| compound | space group | system | theory | remark | result | observed |
|---|---|---|---|---|---|---|
| monoclinic (ClO2)RuF6 | P2/c | - | r2SCAN+rVV10 | - | E_hull 0.0 meV/atom; cohesive energy 3.24 eV per atom; density ρ 3.45 g/cm3 | - |
| Li4CuAt5 | R3m | - | r2SCAN+rVV10 | - | mean Li Bader volume 4.2 Å3; mean Cu Bader volume 19.1 Å3; mean At Bader volume 60.3 Å3 | - |
| orthorhombic SnSe | Cmcm | - | r2SCAN + SOC | - | hole-band spin splitting 0.00 meV; valence-band spin-splitting constant 0.00 eV Å; conduction-band spin splitting 0.00 meV; linear spin-splitting coefficient of the conduction band 0.00 eV Å | - |
| LiTa3O8 | C2/c | Mg on Li's site, in the growth that favours it most | r2SCAN with HSE06 band edges | further charges may be stable | ΔHf (EF = E_VBM + Eg/2) -1.86 eV | - |
| monoclinic CoPtPdNi | P2/m | - | DFT (PBEsol) | - | computed Eg 0.00 eV | - |
| monoclinic C12H14AgF6N6P | C2/c | - | r2SCAN+rVV10 | - | energy spacing of the two uppermost valence bands 0.00 eV | - |
| triclinic Na2InNpCl8 | P-1 | - | r2SCAN+rVV10 | - | magnetic moment 0.33 μ_B/atom | - |
| orthorhombic YTeCl | Pmmn | - | r2SCAN+rVV10 | - | Cl quadrupolar coupling constant CQ (absolute value) 8.42 MHz; highest NQR transition frequency for Cl 4.58 MHz | - |
| trigonal La2TeS2 | P-3m1 | absolute temperature 600 K | r2SCAN+rVV10 | - | ω at 50% κph accumulation 50 cm^-1; ω at 90% κph accumulation 93 cm^-1 | - |
| ScInGa2 | P4/mmm | - | DFT (r2SCAN) | - | unscreened plasma energy of the conduction electrons 6.47 eV; lowest principal unscreened plasma frequency 6.23 eV; lowest plasmon frequency 13.63 eV; −ε′/ε″ (633 nm) 0.42; fraction of incident sunlight absorbed by an opaque specimen 31 %; visible light transmittance of a 10 nm film 14 % | - |
| hexagonal YN | P63/mmc | - | DFT (r2SCAN) | - | average volume per atom 17.1 Å^3/atom | YN (Fm-3m): volume = 14.65 Å³/atom (diffraction) |
| Ta2CrB2 | P4/mbm | (201) surface, no spin | DFT (r2SCAN) | - | surface formation energy 3.53 J m⁻² | - |
| C2H16N4O18P2U2 | P-1 | - | r2SCAN+rVV10 | - | uranium electric field gradient (Vzz) 103 ×10²¹ V/m²; asymmetry parameter η of the U EFG tensor 0.26; carbon electric field gradient (Vzz) 3.87 ×10²¹ V/m²; asymmetry parameter η of the C EFG tensor 0.36; phosphorus electric field gradient (Vzz) -1.54 ×10²¹ V/m²; asymmetry parameter η of the P EFG tensor 0.44 | - |
| rhombohedral La2ZnZrO6 | R-3 | - | DFT (r2SCAN) | - | formation energy from the elements -3.28 eV per atom | - |
| hexagonal Zr5Pb3O | P63/mcm | - | DFT (r2SCAN) | - | highest lattice vibrational frequency 336 cm^-1; phonon band centre 146 cm^-1; θD (from mean phonon frequency) 281 K; widest gap in the phonon density of states 0 cm^-1; energy of zero-point lattice vibrations 27.2 meV/atom; isochoric specific heat capacity (298 K) 0.196 J/g·K | - |
| orthorhombic Y5ScPd6 | Immm | - | DFT (r2SCAN) | - | scandium electric field gradient (Vzz) -0.42 ×10²¹ V/m²; asymmetry parameter η of the Sc EFG tensor 0.65; Sc quadrupolar coupling constant CQ (absolute value) 2.21 MHz; highest NQR transition frequency for Sc 0.452 MHz | - |
| 1T-SiTe2 | - | - | DFT (LDA) | - | average volume per atom 25.9 Å^3/atom | - |
| YCuGe | P63/mmc | - | DFT (r2SCAN) | - | germanium electric field gradient (Vzz) 0.51 ×10²¹ V/m²; asymmetry parameter η of the Ge EFG tensor 0.00; Ge quadrupolar coupling constant CQ (absolute value) 2.42 MHz; highest NQR transition frequency for Ge 0.403 MHz | - |
| tetragonal Sr2ZrAu3Sb4 | P-4m2 | - | AM05 | - | average DOS within approximately ±0.2 eV of the Fermi level 0.476 states/eV per atom | - |
| CdI2-type HfS2 | - | P(S) defect | r2SCAN+rVV10 with HSE06 band edges | - | zero-phonon transition energy for electron capture by the q = 0 defect 1.23 eV; Franck–Condon shift for electron capture at charge 0 0.49 eV; average phonon energy for electron capture in charge state 0 25 meV; lower limit of the Huang-Rhys parameter for electron capture at q = 0 19.3; classical activation energy for non-radiative electron capture by a centre of charge 0 0.28 eV; PL peak position for radiative electron capture by the 0 charge state 0.74 eV | - |
| triclinic CoPO3F·3H2O | P-1 | - | r2SCAN+U+rVV10 | - | E_hull 3 meV/atom; density ρ 2.67 g/cm3 | - |
| cubic indium antimonide (110)/orthorhombic aluminum tantalate (010) | - | - | r2SCAN+rVV10 | - | ideal work of separation (W_sep) 0.47 J m⁻²; shortest nearest-neighbor distance across the interface 2.38 angstrom; interface dipole Δ -0.10 eV | - |
| orthorhombic LaAgGa | Pmma | - | DFT (r2SCAN) | - | lanthanum electric field gradient (Vzz) -3.04 ×10²¹ V/m²; asymmetry parameter η of the La EFG tensor 0.16; La quadrupolar coupling constant CQ (absolute value) 15.2 MHz; highest NQR transition frequency for La 3.24 MHz; silver electric field gradient (Vzz) 14.1 ×10²¹ V/m²; asymmetry parameter η of the Ag EFG tensor 0.91 | - |
| orthorhombic Rb2Pt(CN)4 | Imma | - | DFT (r2SCAN) | - | electron density-of-states effective mass 0.90 mₑ; Nc at 300 K 2.1e+19 cm^-3; gap to the next-higher conduction band 2.51 eV; effective mass of holes 1.2 mₑ; mdh* 6.0 mₑ; NV (300 K) 3.7e+20 cm^-3 | - |
| monoclinic Ag3OsBr2F6 | C2/m | - | DFT (r2SCAN) | - | average volume per atom 18.7 Å^3/atom | - |
| monoclinic Y2ScHfP4 | P2/m | - | DFT (r2SCAN) | - | Hf quadrupolar coupling constant CQ (absolute value) 219 MHz; highest NQR transition frequency for Hf 43.6 MHz | - |
| orthorhombic Mg2CoRuGe2 | Ibam | - | DFT (r2SCAN) | - | germanium electric field gradient (Vzz) -3.07 ×10²¹ V/m²; asymmetry parameter η of the Ge EFG tensor 0.58; Ge quadrupolar coupling constant CQ (absolute value) 14.6 MHz; highest NQR transition frequency for Ge 2.36 MHz | - |
| tetragonal Cu2ZnSiTe4 | I-42m | - | r2SCAN+rVV10 | - | BTE-calculated LTC along the a axis at 300 K using r2SCAN 10.02 W/m·K; b-axis lattice thermal conductivity at 300 K from the Boltzmann transport equation with r2SCAN 10.02 W/m·K; r2SCAN BTE lattice thermal conductivity along c at 300 K 8.03 W/m·K; mean free path above which phonons carry half of the heat at 300 K (Boltzmann transport, r²SCAN) 150.0 nm; Tr(κL)/3 of the isotopically pure material at 300 K (BTE, r2SCAN functional) 9.60 W/m·K; Γ_4ph/Γ_total of heat-carrying phonons at 300 K (r2SCAN, BTE) 16.6 % | - |
| tetragonal La2YSe | P4/nmm | - | DFT (r2SCAN) | - | bulk modulus K 39 GPa | - |
| monoclinic Y2Ti3Si4 | P21/c | - | DFT (r2SCAN) | - | logarithmic volume derivative of the magnetic moment 6.40; bulk modulus (K) 116 GPa | - |
| orthorhombic Ba2Ag5GaAl4 | Amm2 | - | DFT (r2SCAN) | - | elastic tensor component C11 117 GPa; elastic tensor component C12 32.6 GPa; elastic tensor component C13 44.4 GPa; elastic tensor component C22 95.2 GPa; elastic tensor component C23 44.4 GPa; elastic tensor component C33 94.9 GPa | - |
| rhombohedral Ti2FeIrSb2 | R3m | - | DFT (r2SCAN) | - | density ρ 8.76 g/cm3; ΔE vs. competing phases 34 meV/atom; cohesive energy 5.00 eV per atom; N(EF) 0.39 per eV per atom | - |